crystal & symmetry & system & method & remark & result & experiment \\
\hline
La₃ScSb₅ & P6₃/mcm, No. 193 & - & r2SCAN+rVV10 & - & formation energy from the elements -1.28 eV per atom & - \\
C₁₄H₈ClCrHgNO₃ & P2₁, No. 4 & - & r2SCAN+rVV10 & - & average atomic basin volume of nitrogen from Bader analysis 14.3 Å3; average atomic basin volume of hydrogen from Bader analysis 6.3 Å3; average atomic basin volume of chromium from Bader analysis 8.9 Å3; average atomic basin volume of mercury from Bader analysis 27.0 Å3; average atomic basin volume of carbon from Bader analysis 10.3 Å3; average atomic basin volume of oxygen from Bader analysis 19.5 Å3 & - \\
MgIrPdGa & Pmmm, No. 47 & - & DFT-r2SCAN & - & iridium 5d occupation number per atom 8.3; centroid of the occupied Ir 5d PDOS (EF = 0) -2.97 eV; palladium 4d occupation number per atom 9.5; centroid of the occupied Pd 4d PDOS (EF = 0) -3.77 eV; gallium 4s occupation number per atom 1.1; centroid of the occupied Ga 4s PDOS (EF = 0) -7.89 eV & - \\
Al₂(CN₂)₃ & R3̄c, No. 167 & at T = 300 K & DFT-r2SCAN & - & force from third-order IFCs as % of that from second-order IFCs at classical thermal displacements 13; percentage contribution of four-phonon processes to the scattering of heat-carrying phonons 16; wave-like tunneling share of κL in percent 5 & - \\
RbAgHfTe₃ & Cmcm, No. 63 & - & r2SCAN+rVV10 & - & bulk modulus B0 30 GPa & - \\
RbHB₂P₂O₉ & P2₁/c, No. 14 & - & DFT-r2SCAN & - & square root of the a-axis mean-square displacement of O at 298 K 0.103 angstrom; root mean square displacement (RMSD) of O along the crystallographic b axis at 298 K 0.104 angstrom; root mean square atomic displacement (O, ∥ c, 298 K) 0.114 angstrom & - \\
Ca₂YSe₃ & Immm, No. 71 & - & r2SCAN+rVV10 & - & DOS(EF) 0.30 per eV per atom & - \\
interface between crystalline Pd₃Mo and Al₂O₃, with 2 interfacial O atoms per nm² & - & - & DFT-r2SCAN & a learned potential made the glass & vacuum work function of the separated metal slab 5.492 eV; unrelaxed work of separation 1.942 J m-2 & - \\
Ba₂ZrTiN₄ & P4mm, No. 99 & (001) plane strained biaxially by +1.2% & MACE-MPA-0 (machine-learned potential) & - & frequency of the lowest Γ-point optical mode (negative values denote imaginary frequencies) 73.05 cm^-1 & - \\
CaBiF₆ & C2/m, No. 12 & - & DFT-HSE06 & - & calculated 1L band gap 1.29 eV & - \\
SrPt₂GaAl & I4̄m2, No. 119 & - & DFT-r2SCAN & - & V/N 19.9 Å^3/atom & - \\
glassy Si₀.₅₉C₀.₃H₀.₁₁ (ρ = 2.535 g/cm³) & - & - & r2SCAN with HSE06's shift & a learned potential made the glass; this method failed a lab check: refractive index & index of refraction at 633 nm 3.209 & - \\
Th₂ScAl₃ & P6₃/mmc, No. 194 & - & DFT-r2SCAN & - & unscreened free-electron (Drude) plasma energy 2.64 eV; energy of the lowest plasmon mode 13.89 eV; LSPR quality factor −ε′/ε″ (λ = 633 nm) 0.29; total solar absorptance of an opaque surface 32 %; luminous transmittance of a 10 nm thick film 15 %; hyperbolic window width 0.00 eV & - \\
KNO3 & R3m & - & DFT-r2SCAN & - & potassium 3p occupation number per atom 6.0; K 3p-band center vs. VBM (occupied states) -11.40 eV; nitrogen 2p occupation number per atom 1.8; N 2p-band center vs. VBM (occupied states) -7.76 eV; oxygen 2p occupation number per atom 4.5; O 2p-band center vs. VBM (occupied states) -3.08 eV & - \\
AlVO₃ & R3̄, No. 148 & - & r2SCAN+U & - & shear modulus of elasticity 115 GPa; Young's modulus E 297 GPa & - \\
ThSe₂ & Pnma, No. 62 & - & r2SCAN+rVV10 & - & Th-site Vzz -18.9 ×10²¹ V/m²; Th quadrupolar asymmetry parameter ηQ 0.45; magnitude of the Th quadrupole coupling constant 1421 MHz; Th NQR frequency ν_NQR (highest line) 411 MHz & - \\
BaZn₂As₂ & P3̄m1, No. 164 & - & DFT-HSE06 & - & calculated minimum direct band gap 1.09 eV; calculated band gap including spin-orbit coupling 0.89 eV & BaZn2As2 (tetragonal ThCr2Si2-type (beta), I4/mmm): band gap = 0.23 eV (ceramic, four-probe dc conductivity) \\
Ca₃NiPt₈ & R3̄m, No. 166 & - & DFT-r2SCAN & - & mean Bader effective charge QB of Ca 1.43 e; mean Bader effective charge QB of Ni 0.07 e; mean Bader effective charge QB of Pt -0.55 e & - \\
TaCrSiC₃ & P3m1, No. 156 & - & DFT-HSE06 & - & DOS near EF (about ±0.2 eV) 0.236 states/eV per atom; spin polarisation in the vicinity of the Fermi level -41.20 %; arithmetic mean of the Voigt and Reuss shear moduli 80.72 GPa; Hill Young's modulus EH 212.1 GPa; elastic modulus C11 348.7 GPa; elastic modulus C12 111.1 GPa & - \\
Ta₂Nb₂Ru & I4/mmm, No. 139 & - & DFT-PBEsol & - & DOS near EF (about ±0.2 eV) 0.617 states/eV per atom; arithmetic mean of the Voigt and Reuss shear moduli 81.77 GPa; Hill Young's modulus EH 218.8 GPa; elastic modulus C11 344.3 GPa; elastic modulus C12 185.8 GPa; elastic modulus C13 152.2 GPa & - \\
Sc₂Se & Cmcm, No. 63 & - & DFT-r2SCAN & - & second-order elastic constant C11 137 GPa; second-order elastic constant C12 58.1 GPa; second-order elastic constant C13 22.6 GPa; second-order elastic constant C22 137 GPa; second-order elastic constant C23 38.6 GPa; second-order elastic constant C33 146 GPa & - \\
NaMg₂MnBr₈ & P2/m, No. 10 & - & r2SCAN+U+rVV10 & - & effective mass of electrons along the crystallographic b axis 8.5 mₑ & - \\
CaLa2NiPt8 & R-3m & - & DFT-r2SCAN & - & bulk resistivity times mean free path along the axis where the product is largest 44.2 ×10⁻¹⁶ Ω m²; current spin polarization -12 % & - \\
BiTeF & P6₃mc, No. 186 & - & DFT (LDA) & - & formation energy from the elements -1.12 eV per atom & - \\